Experiment gives K7P6H2NO22 (P1, Z = 1, diffraction) a volume of the unit cell of 558 Å³.
Experiment gives Ba2YCu3O6 (tetragonal, P4/mmm, 12 atoms per cell, powder diffraction) a volume of the unit cell of 176 Å³.
Experiments find that ScFeGe (P-62m, 9 atoms per cell, 2 K, neutron powder diffraction) has a volume of the unit cell of 143 Å³.
Experiments find that Pr2CuO4 (I4/mmm, 14 atoms per cell, 298 K, powder XRD) has a volume of the unit cell of 192 Å³.